Within hybrid DFT (HSE06), tetragonal beta-bismuth(III) oxide(110) surface (top layer O, then Bi, from the bulk band edges) is found to have a surface ionization energy of 6.0 eV.

Within DFT (r2SCAN), a random alloy of HfxZr1−xSiO4 (x = 0.625) in I41/amd, tetragonal is found to have a mixing energy of 0.2 meV/atom, an interaction parameter of 0.005 eV per shared site, a density of 6.07 g/cm³ and a volume above Vegard's law of 0.0 %.

Ca6Bi3P in P21/c was studied in r2SCAN+rVV10, where its theoretical band gap equals 1.0 eV.

Within DFT (r2SCAN), TaNb3Ru6 intermetallic in P21/m, monoclinic is found to have a plasma frequency of 2.38 eV, a rms Fermi velocity of 2.36 ×10⁵ m/s, a resistivity times mean free path of 22.8 ×10⁻¹⁶ Ω m², a lowest plasma frequency of 2.26 eV, a highest plasma frequency of 2.52 eV and a resistivity times mean free path along best axis of 21.0 ×10⁻¹⁶ Ω m².

Within r2SCAN+rVV10, La4AsTeSe2 in P2/m, monoclinic is found to have an electrons per atom (filled shells, La 5d) of 2.1, an electrons per atom (filled shells, La 4f) of 0.2, a band centre from the Fermi level (filled shells, La 4f) of -2.25 eV, an electrons per atom (filled shells, As 4s) of 1.5, a band centre from the Fermi level (filled shells, As 4s) of -10.66 eV and an electrons per atom (filled shells, As 4p) of 3.7.

Be2KBO3F2 in R32, rhombohedral was studied in DFT (r2SCAN), where its lowest optical phonon at the zone centre (negative if imaginary) equals 81.53 cm⁻¹, its mean electronic relative permittivity equals 2.147, its long-wavelength refractive index (mean over directions) equals 1.465 and its birefringence (extraordinary less ordinary index) equals -0.080. Experiment gives Be2KBO3F2 (R32) a refractive index of 1.406 (single crystal, at 589.3 nm, along c, oil immersion) and a size of the birefringence of 0.088 (at 400 nm, optically negative).

Sb in Cmce was studied in r2SCAN+rVV10, where its reflectance (450 nm) equals 59 %, its reflectance (550 nm) equals 59 %, its reflectance (633 nm) equals 58 % and its reflectance (650 nm) equals 58 %.

TaW2SiMo2 in I4/mmm, tetragonal was studied in DFT (LDA), where its formation energy equals 0.0 eV/atom.

Within r2SCAN+U, the potassium neptunium oxide K6NpO6 in R-3, rhombohedral is found to have a magnetisation of 0.048 T.

GaCaSbO5 in C2/c, monoclinic was studied in DFT (r2SCAN), where its electrons per atom (filled shells, Sb 5p) equals 1.1, its band centre from the valence band top (filled shells, Sb 5p) equals -4.45 eV, its electrons per atom (filled shells, O 2p) equals 5.1 and its band centre from the valence band top (filled shells, O 2p) equals -2.05 eV.

Within DFT (r2SCAN), zinc silicate phase II is found to have an electron effective mass of 0.36 m_e.

Within hybrid DFT (HSE06), the calcium manganese arsenide CaMn2As2 in P-3m1, trigonal (remark: not the ground state) is found to have a lowest optical phonon at the zone centre (negative if imaginary) of 94.28 cm⁻¹.

2H-molybdenum disulphide (at a temperature of 600 K) was studied in r2SCAN+rVV10, where its lattice thermal conductivity (a) equals 48 W/(m K), its lattice thermal conductivity (b) equals 48 W/(m K) and its lattice thermal conductivity (c) equals 1.1 W/(m K).

Within r2SCAN+U, GdNiB5O10 in P21/c is found to have an elastic constant (C44) of 110 GPa, an elastic constant (C55) of 84.5 GPa, an elastic constant (C66) of 94.3 GPa, an elastic constant (C15) of 39.9 GPa, an elastic constant (C25) of 13.8 GPa and an elastic constant (C35) of -0.9 GPa.

the barium palladium germanide BaPd5Ge3 in Cmcm, orthorhombic was studied in r2SCAN with the coupling to phonons, where its Sommerfeld coefficient γ in r2SCAN equals 11.84 mJ/(mol K²).

Cr2DySi2C in P4/mmm, tetragonal was studied in DFT (r2SCAN), where its density equals 6.70 g/cm³ and its states at Fermi level equals 0.43 per eV per atom.